Simulation summary

the lithium copper germanide LiCuGe (P6̄m2) was studied in r2SCAN, where its shear modulus G equals 38 GPa and its elastic modulus equals 97 GPa. geikielite (magnesium metatitanate) (R3̄) was studied in r2SCAN, where its shear modulus G equals 95.1 GPa, its elastic modulus equals 242 GPa, its negative ratio of transverse to axial strain equals 0.27, its density ρ equals 3.90 g/cm^3, its hydrostatic bulk modulus equals 177 GPa and its A^U equals 0.24. Measurements on MgTiO3 (R-3) find a density of 3.895 g/cm³ (geikielite, 299 K, X-ray cell volume) and a bulk modulus of 161 GPa (single crystal, high-pressure single-crystal X-ray diffraction). Within r2SCAN, Ge4Si (P41212) is found to have a shear modulus G of 51 GPa and an elastic modulus of 125 GPa. Within r2SCAN, Ga₂GeV₁₂S₂₄ (Imm2) is found to have a shear modulus G of 48.6 GPa, an elastic modulus of 119 GPa, a negative ratio of transverse to axial strain of 0.22, a density ρ of 3.83 g/cm^3, a hydrostatic bulk modulus of 71.7 GPa and an A^U of 0.12. Within r2SCAN, Hf₂ZrNi₄Bi₂Sb₂ (I4̄2m) is found to have a shear modulus G of 64.8 GPa, an elastic modulus of 163 GPa, a negative ratio of transverse to axial strain of 0.26, a density ρ of 9.87 g/cm^3, a hydrostatic bulk modulus of 113 GPa and an A^U of 0.03. Within r2SCAN, D022 vanadium trialuminide is found to have a shear modulus G of 111 GPa, an elastic modulus of 260 GPa, a negative ratio of transverse to axial strain of 0.17, a density ρ of 3.79 g/cm^3, a hydrostatic bulk modulus of 132 GPa and an A^U of 0.30. Within r2SCAN, BeZnSi2P4 (I-4) is found to have a shear modulus G of 67.3 GPa, an elastic modulus of 164 GPa, a negative ratio of transverse to axial strain of 0.22, a density ρ of 2.97 g/cm^3, a hydrostatic bulk modulus of 96.6 GPa and an A^U of 0.36. Within r2SCAN, Sr2Pd3AsP2 (Immm) is found to have a shear modulus G of 44.7 GPa, an elastic modulus of 116 GPa, a negative ratio of transverse to axial strain of 0.30, a density ρ of 6.63 g/cm^3, a hydrostatic bulk modulus of 92.9 GPa and an A^U of 0.10.